Within r2SCAN+rVV10, C₁₂H₈CuN₄O₂ (P-1) is found to have an electric field gradient (EFG) Vzz at copper nuclei of -7.31 ×10²¹ V/m², a copper electric field gradient (EFG) asymmetry parameter of 0.12, a Cu NQCC (absolute value) of 38.9 MHz and a highest nuclear quadrupole resonance frequency of copper of 19.5 MHz.

Within r²SCAN, the (10-10) Al₃Ta₂Hf₃ surface (P6₃/mcm) is found to have a specific surface energy of 2.23 J m-2.

TiW(110) [bcc (110)]/TiRe(110) was studied in r2SCAN+rVV10, where its work of separation equals 6.18 J m-2, its shortest interatomic distance across the interface equals 2.59 Å and its work function difference (film minus the substrate) equals -0.10 eV.

Zr₃Ba₄O₁₀ (I4/mmm) (for T = 300 K) was studied in r²SCAN, where its phonon thermal conductivity along the a axis equals 3.5 W/(m·K), its κL along b equals 3.5 W/(m·K) and its lattice thermal conductivity along the c axis equals 2.0 W/(m·K).

Within r²SCAN, V4W5Mo (P4/mmm) is found to have an atomic volume of 14.7 Å3/atom.

Within r2SCAN+rVV10, BeAs2O6 (C2) is found to have a modulus of rigidity of 38 GPa and a Young's modulus E of 92 GPa.

Within r2SCAN shifted to the HSE06 gap, ZnK₃F₅ (I4/mcm) is found to have a RI at 589 nm (polarization ⊥ c) of 1.42 and a refractive index nc at 589 nm of 1.43.

Within rVV10, Zn₂Pb₃Se₅ (R3m) is found to have a calculated direct band gap of 0.676 eV.

Within HSE06, Rh2CuSi (Fm-3m) is found to have an atomic volume of 12.4 Å3/atom.

Within r2SCAN+rVV10 with HSE06 band edges, Si on Sb's site in Ag3SbSe2S2 (C2) (remark: further charges may be stable) is found to have a number of unpaired electrons (q = 0) of 1 and a number of unpaired electrons (q = -1) of 0.00.

Within PET-OMat-S (machine-learned potential), Zr₄C₂SbTe (P-6m2) (remark: without LO-TO splitting) is found to have a highest phonon wavenumber at q = 0 (without LO–TO splitting) of 510 cm⁻¹.

Within r²SCAN, ReK₃H₈ (I-42m) is found to have a 3p orbital population per K atom (occupied states) of 6.0, an occupied K 3p band centre relative to the VBM of -14.58 eV, a 5d orbital population per Re atom (occupied states) of 6.3, an occupied Re 5d band centre relative to the VBM of -2.73 eV, a 1s orbital population per H atom (occupied states) of 1.2 and an occupied H 1s band centre relative to the VBM of -3.66 eV.

Within HSE06, scheelite WSrO₄ (remark: without LO-TO splitting) is found to have a highest phonon wavenumber at q = 0 (without LO–TO splitting) of 955 cm⁻¹. When it is measured, the highest zone-centre phonon is 921 cm⁻¹ (room-temperature Raman scattering).

Within r²SCAN, ScMo (P4/nmm) is found to have a bulk modulus B0 of 100 GPa.

Within HSE06 + SOC, p-type conduction in ZnAg₂GeSe₄ (I-4) is found to have a Seebeck coefficient α for a doping density of 1e+18/cm³ at 300 K of 441 μV/K, a Seebeck coefficient α for a doping density of 1e+19/cm³ at 300 K of 256 μV/K, a Seebeck coefficient α for a doping density of 1e+20/cm³ at 300 K of 125 μV/K and a Seebeck coefficient α for a doping density of 1e+21/cm³ at 300 K of 57 μV/K.

ordered AlP₀.₇₅As₀.₂₅ (R3m) was studied in LAK, where its mh* (harmonic average over directions) equals 0.385 mₑ.

Within WC, ordered Hf₀.₂₅Zr₀.₇₅O₂ (C222) (constrained to the HfTi₃O₈ lattice) is found to have a mh* (harmonic average over directions) of 0.951 mₑ.

Within r²SCAN, AlZrSc₂O (P4/mmm) is found to have an average Bader volume of Sc of 12.2 Å³, an average Bader volume of Zr of 18.8 Å³, an average Bader volume of Al of 30.3 Å³ and an average Bader volume of O of 11.0 Å³.

Ho10Mn13C18 (I-43m) was studied in r²SCAN, where its shortest C–C distance equals 1.39 Å, its dNN(Mn–C) equals 1.86 Å, its shortest Mn–Mn distance equals 2.24 Å and its dNN(Ho–C) equals 2.48 Å.

Within r²SCAN, ordered Ba₀.₅Ca₀.₅Cu₅ (Pmmm) is found to have a DOS at EF of 0.43 per eV per atom.

NbP(101)/BaBiO₃(10-1) was studied in r2SCAN+rVV10, where its shortest interatomic distance across the interface equals 1.61 Å and its interface dipole equals 0.14 eV.

W₃VC₂N₂ (P3m1) was studied in PBEsol+DMFT, where its highest long-lived on-site d-electron moment in the paramagnetic (PM) phase equals 0.074 μ_B, its largest instantaneous d-electron local moment equals 1.738 μ_B and its effective mass enhancement equals 1.055.

Within HSE06, ScPdZnO₄ (C2/c) is found to have a largest absolute integrated magnetization in any Pd atomic sphere of 0.56 μ_B and a largest absolute integrated magnetization in any O atomic sphere of 0.16 μ_B.

A Ca-site vacancy in spurrite (Ca₅Si₂O₁₁C) (4e site at (0.33, 0.01, 0.13), most favorable growth conditions for the defect) was studied in r2SCAN with HSE06 band edges (remark: further charges may be stable), where its defect formation energy with EF halfway between the VBM and CBM equals -0.30 eV.

NiLaSi₂ (Cmcm) was studied in r²SCAN, where its atomic volume equals 18.0 Å3/atom.

Within r2SCAN+rVV10, SnBaS₂ (P2₁/c) (for T = 300 K) is found to have a frequency below which phonons contribute 50% of κL in 100 nm grains of 44 cm⁻¹ and a frequency below which phonons contribute 90% of κL in 100 nm grains of 116 cm⁻¹.

Cu₂ZrMg (P6₃/mmc) was studied in r²SCAN, where its atomic volume equals 16.4 Å3/atom.

GaZn₂BaGe (I4mm) was studied in r²SCAN, where its interband ε2 at 3 eV equals 18 and its interband ε2 at 5 eV equals 6.5.

Within HSE06, Fe on Li's site in Li5AlO4 (Pbca) (site 8c at 0.17 0.62 0.61) is found to have a transition level ε(2+/+) measured from the VBM of 1.59 eV, a transition level ε(2+/+) measured down from the CBM of 5.04 eV, a transition level ε(+/0) measured from the VBM of 4.76 eV, a transition level ε(+/0) measured down from the CBM of 1.87 eV, a transition level ε(0/-) measured from the VBM of 6.28 eV and a transition level ε(0/-) measured down from the CBM of 0.35 eV.

Within HSE06, In₂Zn₄YLaMg₂ (C222) is found to have a calculated electronic band gap of 0.00 eV.

La3YSc4O12 (Pm) was studied in r²SCAN, where its calculated electronic band gap equals 4.60 eV.

Within r²SCAN, In₄PdMg (Cmcm) is found to have a reflectance at a wavelength of 450 nm of 77 %, a reflectance at a wavelength of 550 nm of 77 %, a reflectance at a wavelength of 633 nm of 75 % and a reflectance at a wavelength of 650 nm of 75 %.